How well do first-principles methods describe xenotime TbPO4?

Lattice constant a: expt.: 6.941 Å (diffraction) | calculated: PBE0 6.941 Å; optB88-vdW 6.943 Å; DFT-HSE06 6.943 Å; DFT-PBEsol 6.917 Å; optB86b-vdW 6.931 Å; DFT-PBE 7.005 Å; AM05 6.936 Å; rVV10 6.974 Å; SCAN 6.896 Å; DFT (LDA) 6.837 Å; DFT-r2SCAN 6.923 Å; B3LYP 6.987 Å; HSE06+D3 6.877 Å; BEEF-vdW 7.012 Å
Lattice constant c: expt.: 6.064 Å (diffraction) | calculated: SCAN 6.027 Å; DFT-PBEsol 6.023 Å; revPBE+D3 6.079 Å; BEEF-vdW 6.098 Å; DFT (LDA) 5.98 Å; vdW-DF3-opt2 6.063 Å; rVV10 6.131 Å; HSEsol 5.995 Å; DFT-r2SCAN 6.042 Å; BLYP 6.141 Å; DFT-PBE 6.081 Å; optB86b-vdW 6.066 Å; DFT-HSE06 6.032 Å; PBE0 6.033 Å
Static dielectric constant: expt.: 8.5 (ceramic, microwave frequency) | calculated: DFT-HSE06 8.48; DFT-PBEsol 8.87; HSE06+D3 8.16; B3LYP 8.64; r2SCANh 8.21; r2SCAN+D4 8.34; BLYP 9.5; r2SCAN0 7.93; DFT-r2SCAN 8.43; PBE+D3 9.01; r2SCAN+rVV10 8.29; PBE0 8.42; DFT (LDA) 8.47; DFT-PBE 9.35
Formation energy: expt.: -1969 kJ/mol, or -3.401 eV/atom (formation enthalpy, powder, 298.15 K, oxide-melt solution calorimetry) | calculated: DFT (LDA) -3.409 eV/atom; DFT-PBE -3.014 eV/atom; MS2 -3.117 eV/atom; B3LYP -3.262 eV/atom; vdW-DF3-opt2 -3.209 eV/atom; revPBE -2.849 eV/atom; DFT-PBEsol -3.123 eV/atom; DFT-HSE06 -3.185 eV/atom; revPBE+D3 -2.994 eV/atom; revTPSS -3.063 eV/atom; DFT-r2SCAN -3.314 eV/atom; HSE06+D3 -3.26 eV/atom; HSEsol -3.285 eV/atom; PBE0 -3.206 eV/atom
Heat capacity at 300 K: expt.: 105.3 J/(mol K) (heat capacity, 298.15 K, fit to adiabatic calorimetry) | calculated: PBEsol, quasi-harmonic to first order, at constant pressure 101.4 J/(K mol TbPO4)
Highest zone-center phonon (calculated without LO-TO splitting): expt.: 1048 cm⁻¹ (295 K, micro-Raman); 1049 cm⁻¹ (zircon, single crystal, 298 K, highest Raman-active mode, B1g internal; 11 of 12 expected Raman modes observed, polarized Raman) | calculated: rev-vdW-DF2 1021 cm⁻¹; DFT-PBE 1008 cm⁻¹; PBEsol, harmonic, on the crystal relaxed again in that 1035 cm⁻¹; DFT-PBEsol 1035 cm⁻¹; r2SCAN, harmonic 1056 cm⁻¹; AM05 1037 cm⁻¹; optB86b-vdW 1024 cm⁻¹; DFT-r2SCAN 1055 cm⁻¹; PBE0 1071 cm⁻¹; MS2 1048 cm⁻¹; DFT-HSE06 1071 cm⁻¹; r2SCAN+rVV10 1061 cm⁻¹; HSEsol 1088 cm⁻¹; DFT (LDA) 1062 cm⁻¹